Lattice constant c, by material and method

SrZrN2 (R-3m). Calculations give 17.72 Å with DFT-HSE06, 17.61 Å with DFT-PBEsol, 17.8 Å with DFT-PBE, 17.49 Å with DFT (LDA) and 17.77 Å with DFT-r2SCAN. Measurements give 17.676 Å (powder X-ray diffraction).

KZrS2 (R-3m). Calculations give 22.25 Å with DFT-r2SCAN. Experiment gives 22.2 Å (Ia (α-NaFeO2 type), X-ray powder diffraction).

UV2O6 (P-31m). Calculations give 4.808 Å with DFT-PBEsol. Measurements give 4.755 Å (diffraction).

LaRu4B4 (P42/n). Calculations give 3.99 Å with DFT-r2SCAN. Measurements give 4.012 Å (single crystal, single-crystal diffraction).

CeNi2Al3 (P6/mmm). Calculations give 3.998 Å with DFT-PBEsol, 4.043 Å with DFT-PBE, 4.022 Å with DFT-r2SCAN, 4.002 Å with PBE+D3, 3.954 Å with DFT (LDA), 4.01 Å with PBE0, 4.005 Å with r²SCAN+D3 and 4.01 Å with DFT-HSE06. In the lab it is 4.052 Å (polycrystal, powder X-ray diffraction) and 4.04 Å (CaCu5 type superstructure).

Ti3Cu (P4/mmm). Calculations give 7.53 Å with DFT-r2SCAN. In the lab it is 3.59 Å (CuTi3 type), 3.594 Å (tetragonal) and 3.588 Å (tetragonal).

ZrCuSiAs-type LaZnAsO. Calculations give 9.108 Å with DFT-r2SCAN and 9.127 Å with DFT-HSE06. Measurements give 9.068 Å (powder), 9.078 Å (powder, X-ray diffraction) and 9.07 Å (single crystal, single-crystal X-ray diffraction).

LaB2C2 (P4/mbm). Calculations give 3.911 Å with DFT-PBEsol, 3.983 Å with DFT-PBE and 3.99 Å with DFT-r2SCAN. In the lab it is 3.959 Å (diffraction).

CeScSi (I4/mmm). Calculations give 15.57 Å with DFT-PBEsol. In the lab it is 15.8 Å (single crystal, single-crystal X-ray photographs), 15.881 Å (300 K, neutron powder diffraction) and 15.78 Å (Ca2As type).

L10 RhMn (P4/mmm). Calculations give 3.026 Å with DFT-r2SCAN and 3.552 Å with DFT-PBEsol. In the lab it is 3.56 Å (diffraction).

NaYO2 (R-3m). Calculations give 16.57 Å with DFT-HSE06, 16.73 Å with DFT-PBE and 16.51 Å with DFT-PBEsol. Experiment gives 16.601 Å (powder XRD).

YNb6Sn6 (P6/mmm). Calculations give 9.614 Å with DFT-PBE and 9.577 Å with DFT-r2SCAN. Measurements give 9.5 Å (293 K, diffraction).

epsilon-HfH2. Calculations give 4.298 Å with DFT-r2SCAN, 4.299 Å with DFT-PBE and 4.228 Å with DFT-PBEsol. Measurements give 4.384 Å (tetragonal, 298 K), 4.361 Å (diffraction) and 4.395 Å (diffraction).

Cs2UO4 (I4/mmm). Calculations give 15.08 Å with DFT-HSE06, 14.83 Å with DFT-PBEsol and 14.98 Å with DFT-r2SCAN. Measurements give 14.79 Å (K2MgF4 type) and 14.833 Å (ceramic, 298 K, spark plasma sintered sample, powder XRD).

BaMgAsF (P4/nmm). Calculations give 9.605 Å with DFT-r2SCAN and 9.645 Å with DFT-HSE06. Measurements give 9.592 Å (LaOAgS-type (1111) tetragonal, 293 K, powder XRD).

anti-K2NiF4-type Ca4As2O. Calculations give 15.49 Å with DFT-PBE, 15.28 Å with DFT-PBEsol, 15.4 Å with DFT-r2SCAN and 15.43 Å with DFT-HSE06. Measurements give 15.449 Å.